Calculated properties

At the r2SCAN+rVV10 level, Sr(ClO2)2 (Ccce, #68) (remark: without LO-TO splitting) shows a highest zone-center phonon of 851 cm-1. At the PET-MAD-S 1.6 (machine-learned potential) level, D022 NbAl3 (I4/mmm, #139) (uniaxially strained by +2% along [110]) (remark: without LO-TO splitting) shows a highest zone-center phonon of 351 cm-1. According to r²SCAN, YScInN3 (I4mm, #107) (under biaxial strain of +2% in the (100) plane, other dimensions fixed) (remark: without LO-TO splitting) has a highest zone-center phonon of 566 cm-1. At the PBEsol level, Ni2Ga3 (P-3m1, #164) (remark: without LO-TO splitting) shows a highest zone-center phonon of 273 cm-1. According to PBE, rhombohedral Sb (R-3m, #166) (under biaxial strain of +2% in the (0001) plane, other dimensions fixed) (remark: without LO-TO splitting) has a highest zone-center phonon of 143 cm-1. Measurements on Sb (R-3m) find a highest zone-centre phonon of 150 cm⁻¹ (at room temperature, by Raman spectroscopy, on crystalline antimony of 99.999% purity). At the PBEsol level, InAlSb2 (P-4m2, #115) ((001)-plane biaxial strain: -1.5%) (remark: without LO-TO splitting) shows a highest zone-center phonon of 315 cm-1. At the LDA level, LaScO3 (P-6m2, #187) (remark: without LO-TO splitting) shows a highest zone-center phonon of 665 cm-1. According to PBEsol, MoNbAlC (P-6m2, #187) (remark: without LO-TO splitting) has a highest zone-center phonon of 657 cm-1. At the EAM (force field) level, TiWTaAl (F-43m, #216) (remark: without LO-TO splitting) shows a highest zone-center phonon of 262 cm-1. At the PBEsol level, GaBP2 (P3m1, #156) (remark: without LO-TO splitting) shows a highest zone-center phonon of 707 cm-1. At the r²SCAN level, TaNbMoC2 (R3m, #160) (remark: without LO-TO splitting) shows a highest zone-center phonon of 626 cm-1. According to PBEsol, Ca2Bi (I4/mmm, #139) (remark: without LO-TO splitting) has a highest zone-center phonon of 216 cm-1. According to PBE+D3(BJ)-ATM, MoSi2-type Au2Al (remark: without LO-TO splitting) has a highest zone-center phonon of 200 cm-1. At the PBE level, hexagonal TiB2 (remark: without LO-TO splitting) shows a highest zone-center phonon of 881 cm-1. According to r²SCAN, alpha-LiGaO2 (R-3m) (remark: without LO-TO splitting) has a highest zone-center phonon of 593 cm-1. According to r2SCAN+rVV10, LiPb2Br5 (I4/mcm) (remark: without LO-TO splitting) has a highest zone-center phonon of 368 cm-1. At the r²SCAN level, KCuS (Pnma, #62) (remark: without LO-TO splitting) shows a highest zone-center phonon of 421 cm-1. At the PBEsol level, KBr (Pm-3m) (remark: without LO-TO splitting) shows a highest zone-center phonon of 90 cm-1. Experiment gives KBr (Fm-3m) a highest zone-centre phonon of 115 cm⁻¹ (film, far-infrared transmission). According to PET-OMAD-S (machine-learned potential), HfSiO (P4/nmm) (remark: without LO-TO splitting) has a highest zone-center phonon of 534 cm-1. At the PBEsol level, AlB2-type YB2 (P6/mmm, #191) ((10-10)-plane biaxial strain: +0.75%) (remark: without LO-TO splitting) shows a highest zone-center phonon of 631 cm-1. At the r²SCAN level, hexagonal LiZnSb (remark: without LO-TO splitting) shows a highest zone-center phonon of 262 cm-1. According to PET-OMAD-S (machine-learned potential), RhCuAl2 (P4/mmm, #123) (remark: without LO-TO splitting) has a highest zone-center phonon of 364 cm-1. At the MACE-MPA-0 (machine-learned potential) level, beta′-AuZn (uniaxially strained by +0.5% along [111]) (remark: without LO-TO splitting) shows a highest zone-center phonon of 126 cm-1. At the PBE level, YP (Fm-3m, #225) (remark: without LO-TO splitting) shows a highest zone-center phonon of 241 cm-1.